{"compound": "Ce2PTe", "space_group": "R-3m, #166", "method": "PBE", "D_calc [g/cm3]": 6.47, "energy above the lowest-energy combination of other phases [meV per atom]": -35, "cohesive energy per atom [eV per atom]": 5.15, "DOS at the Fermi level [per eV per atom]": 2.75}
{"compound": "WC-type HfS", "space_group": "P-6m2", "method": "PBEsol", "cell volume per atom [A^3/atom]": 17}
{"compound": "Co3Y", "space_group": "Cmcm, #63", "method": "r2SCAN", "remark": "the magnetic order is undecided", "highest magnetic moment on any atom [Bohr magnetons]": 1.87, "saturation magnetization [T]": 0.83, "abs(P(EF)) [%]": 54, "energy of the lowest non-ferromagnetic order relative to the ferromagnetic state [meV per magnetic atom]": 2, "observed": "Co3Y (R-3m): ordered moment = 0.65 μB (for Co, 50 K, neutron powder diffraction); Co3Y (phase not stated): saturation moment per atom = 0.38 μB (4.2 K, crystalline compound)"}
{"compound": "NbSiTa", "space_group": "P3m1, #156", "method": "r2SCAN", "cell volume per atom [A^3/atom]": 18}